DFT results

1. EuMn$_{2}$O$_{8}$ in P-3m1: r2SCAN+rVV10 E$_{hull}$ 207 meV per atom, cohesive energy (E$_{coh}$) 4.64 eV per atom, D(E$_{F}$) 0.43 per eV per atom, bare electronic specific heat coefficient γ 11.1 mJ/(mol K²), density 4.19 g cm⁻³
2. SrPd$_{3}$Ga$_{4}$ in P4/mmm: DFT (r2SCAN) E$_{hull}$ 99 meV per atom, cohesive energy (E$_{coh}$) 3.78 eV per atom, D(E$_{F}$) 0.40 per eV per atom, bare electronic specific heat coefficient γ 7.44 mJ/(mol K²), density 7.43 g cm⁻³
3. Ti2WSn in P4/mmm: DFT (r2SCAN) E$_{hull}$ 43 meV per atom, cohesive energy (E$_{coh}$) 5.40 eV per atom, D(E$_{F}$) 0.59 per eV per atom, bare electronic specific heat coefficient γ 5.60 mJ/(mol K²), density 9.60 g cm⁻³, formation energy E$_{f}$ calculated with spin–orbit coupling (SOC) -0.239 eV per atom
4. CrFeCoNi in Pm: DFT (r2SCAN) E$_{hull}$ 219 meV per atom, cohesive energy (E$_{coh}$) 4.28 eV per atom, D(E$_{F}$) 0.72 per eV per atom, bare electronic specific heat coefficient γ 6.76 mJ/(mol K²), density 8.17 g cm⁻³; vs measured: CrFeCoNi (fcc, Fm-3m): density 8.229 g/cm³ (polycrystal)
5. Hf$_{3}$Fe$_{8}$Si in R3m: DFT (r2SCAN) E$_{hull}$ 118 meV per atom, cohesive energy (E$_{coh}$) 5.28 eV per atom, D(E$_{F}$) 0.40 per eV per atom, bare electronic specific heat coefficient γ 11.4 mJ/(mol K²), density 10.09 g cm⁻³, formation energy E$_{f}$ calculated with spin–orbit coupling (SOC) -0.193 eV per atom
6. Gd$_{4}$PdGa$_{12}$ in Im-3m: DFT (r2SCAN) E$_{hull}$ 0.0 meV per atom, cohesive energy (E$_{coh}$) 3.82 eV per atom, D(E$_{F}$) 0.19 per eV per atom, bare electronic specific heat coefficient γ 7.8 mJ/(mol K²), density 8.16 g cm⁻³
7. Ca$_{3}$Ga$_{2}$Sn$_{4}$ in C2/m: DFT (r2SCAN) E$_{hull}$ 76 meV per atom, cohesive energy (E$_{coh}$) 3.28 eV per atom, D(E$_{F}$) 0.21 per eV per atom, bare electronic specific heat coefficient γ 4.50 mJ/(mol K²), density 5.02 g cm⁻³, formation energy E$_{f}$ calculated with spin–orbit coupling (SOC) -0.505 eV per atom
8. Ba$_{4}$LaPu$_{3}$O$_{12}$ in Im-3m: DFT (r2SCAN) E$_{hull}$ 62 meV per atom, cohesive energy (E$_{coh}$) 6.05 eV per atom, D(E$_{F}$) 0.76 per eV per atom, bare electronic specific heat coefficient γ 36.0 mJ/(mol K²), density 7.71 g cm⁻³, formation energy E$_{f}$ calculated with spin–orbit coupling (SOC) -3.293 eV per atom
9. NaLaPd2In4 in Amm2: DFT (r2SCAN) E$_{hull}$ 0.0 meV per atom, cohesive energy (E$_{coh}$) 3.47 eV per atom, D(E$_{F}$) 0.37 per eV per atom, bare electronic specific heat coefficient γ 6.88 mJ/(mol K²), density 7.55 g cm⁻³
10. MgPt in P4/mmm: DFT (r2SCAN) E$_{hull}$ 23 meV per atom, cohesive energy (E$_{coh}$) 4.58 eV per atom, D(E$_{F}$) 0.28 per eV per atom, bare electronic specific heat coefficient γ 1.34 mJ/(mol K²), density 11.78 g cm⁻³, formation energy E$_{f}$ calculated with spin–orbit coupling (SOC) -0.847 eV per atom; vs measured: MgPt (P213): formation enthalpy -157 kJ/mol (at 298 K, by solution calorimetry)
11. CeNiRhAs$_{2}$ in P4/nmm: DFT (r2SCAN) E$_{hull}$ 43 meV per atom, cohesive energy (E$_{coh}$) 4.90 eV per atom, D(E$_{F}$) 0.68 per eV per atom, bare electronic specific heat coefficient γ 8.00 mJ/(mol K²), density 8.53 g cm⁻³
12. Ca2GaSn2 in P4/mbm: DFT (r2SCAN) E$_{hull}$ 138 meV per atom, cohesive energy (E$_{coh}$) 3.22 eV per atom, D(E$_{F}$) 0.43 per eV per atom, bare electronic specific heat coefficient γ 5.15 mJ/(mol K²), density 4.73 g cm⁻³, formation energy E$_{f}$ calculated with spin–orbit coupling (SOC) -0.520 eV per atom
13. MgRuZn in Imma: DFT (r2SCAN) E$_{hull}$ 55 meV per atom, cohesive energy (E$_{coh}$) 3.29 eV per atom, D(E$_{F}$) 0.43 per eV per atom, bare electronic specific heat coefficient γ 3.06 mJ/(mol K²), density 6.73 g cm⁻³
14. Cs$_{2}$CuU$_{3}$O$_{12}$ in R-3m: DFT (r2SCAN) E$_{hull}$ 77 meV per atom, cohesive energy (E$_{coh}$) 5.69 eV per atom, D(E$_{F}$) 0.39 per eV per atom, bare electronic specific heat coefficient γ 16.7 mJ/(mol K²), density 6.53 g cm⁻³, formation energy E$_{f}$ calculated with spin–orbit coupling (SOC) -2.657 eV per atom
15. ScFeGeH in P4/nmm: DFT (r2SCAN) E$_{hull}$ 0.0 meV per atom, cohesive energy (E$_{coh}$) 4.28 eV per atom, D(E$_{F}$) 0.34 per eV per atom, bare electronic specific heat coefficient γ 3.24 mJ/(mol K²), density 5.74 g cm⁻³
16. SrRh$_{2}$Zn$_{3}$ in Cmcm: DFT (r2SCAN) E$_{hull}$ 0.0 meV per atom, cohesive energy (E$_{coh}$) 3.30 eV per atom, D(E$_{F}$) 0.36 per eV per atom, bare electronic specific heat coefficient γ 5.04 mJ/(mol K²), density 7.33 g cm⁻³
17. Y$_{4}$Rh$_{3}$Ir in P4/mmm: DFT (r2SCAN) E$_{hull}$ 0.0 meV per atom, cohesive energy (E$_{coh}$) 5.87 eV per atom, D(E$_{F}$) 0.35 per eV per atom, bare electronic specific heat coefficient γ 6.64 mJ/(mol K²), density 8.92 g cm⁻³, formation energy E$_{f}$ calculated with spin–orbit coupling (SOC) -0.873 eV per atom
18. Nb$_{12}$Bi$_{3}$Sb in Pmmm: DFT (r2SCAN) E$_{hull}$ 1 meV per atom, cohesive energy (E$_{coh}$) 5.54 eV per atom, D(E$_{F}$) 0.32 per eV per atom, bare electronic specific heat coefficient γ 12.0 mJ/(mol K²), density 10.19 g cm⁻³, formation energy E$_{f}$ calculated with spin–orbit coupling (SOC) -0.097 eV per atom
19. Pd$_{5}$AuSn$_{3}$ in P6$_{3}$/mcm: DFT (r2SCAN) E$_{hull}$ 22 meV per atom, cohesive energy (E$_{coh}$) 4.19 eV per atom, D(E$_{F}$) 0.28 per eV per atom, bare electronic specific heat coefficient γ 5.94 mJ/(mol K²), density 11.67 g cm⁻³, formation energy E$_{f}$ calculated with spin–orbit coupling (SOC) -0.437 eV per atom
20. Y$_{2}$Ir$_{4}$GaSn$_{3}$ in P-4m2: DFT (r2SCAN) E$_{hull}$ 104 meV per atom, cohesive energy (E$_{coh}$) 5.54 eV per atom, D(E$_{F}$) 0.62 per eV per atom, bare electronic specific heat coefficient γ 14.7 mJ/(mol K²), density 11.25 g cm⁻³, formation energy E$_{f}$ calculated with spin–orbit coupling (SOC) -0.593 eV per atom
21. La2Pt2Cu in Immm: DFT (r2SCAN) E$_{hull}$ 99 meV per atom, cohesive energy (E$_{coh}$) 5.54 eV per atom, D(E$_{F}$) 0.72 per eV per atom, bare electronic specific heat coefficient γ 8.50 mJ/(mol K²), density 10.92 g cm⁻³, formation energy E$_{f}$ calculated with spin–orbit coupling (SOC) -0.903 eV per atom
22. Ca$_{3}$Cu$_{2}$In$_{7}$ in R-3m: DFT (r2SCAN) E$_{hull}$ 116 meV per atom, cohesive energy (E$_{coh}$) 2.91 eV per atom, D(E$_{F}$) 0.36 per eV per atom, bare electronic specific heat coefficient γ 10.3 mJ/(mol K²), density 6.06 g cm⁻³
23. ordered Mg$_{0.2}$Zn$_{0.8}$ in Cmcm: DFT (r2SCAN) E$_{hull}$ 80 meV per atom, cohesive energy (E$_{coh}$) 1.54 eV per atom, D(E$_{F}$) 0.24 per eV per atom, bare electronic specific heat coefficient γ 0.56 mJ/(mol K²), density 6.08 g cm⁻³
24. CaPd$_{3}$Ge in P4mm: DFT (r2SCAN) E$_{hull}$ 20 meV per atom, cohesive energy (E$_{coh}$) 4.35 eV per atom, D(E$_{F}$) 0.23 per eV per atom, bare electronic specific heat coefficient γ 2.70 mJ/(mol K²), density 7.74 g cm⁻³